Computed values

strontium palladium fluoride (SrPd2F8) (C2/m, monoclinic) by r2SCAN -> computed minimum direct band gap 1.49 eV
cerium copper magnesium sulfide (CeCuMgS3) (P21/m, monoclinic) by HSE06 -> computed minimum direct band gap 1.62 eV
tin vanadium chloride (SnV2Cl6) (C2/m, monoclinic) by HSE06 -> computed minimum direct band gap 3.10 eV, computed band gap including spin-orbit coupling 2.89 eV
Ba4Te3Se (Pmmm) by HSE06 -> computed minimum direct band gap 2.33 eV, computed band gap including spin-orbit coupling 2.07 eV, computed lowest direct bandgap including spin-orbit interaction 2.07 eV
skutterudite Co2Ge3Te3 by HSE06 -> computed minimum direct band gap 1.16 eV, computed band gap including spin-orbit coupling 1.08 eV, computed lowest direct bandgap including spin-orbit interaction 1.12 eV; vs observed: band gap 0.77 eV (n-type)
strontium indium phosphide (Sr3In2P4) (Pnnm, orthorhombic) by HSE06 -> computed minimum direct band gap 1.33 eV, computed band gap including spin-orbit coupling 1.32 eV
barium titanium fluoride (BaTiF6) (R-3m, rhombohedral) by HSE06 -> computed minimum direct band gap 6.84 eV
kesterite AgCuZnSnSe4 by HSE06 -> computed minimum direct band gap 0.79 eV, computed band gap including spin-orbit coupling 0.71 eV, computed lowest direct bandgap including spin-orbit interaction 0.71 eV; vs observed: AgCuZnSnSe4 (alloy, I-4): band gap 1.12 eV (film)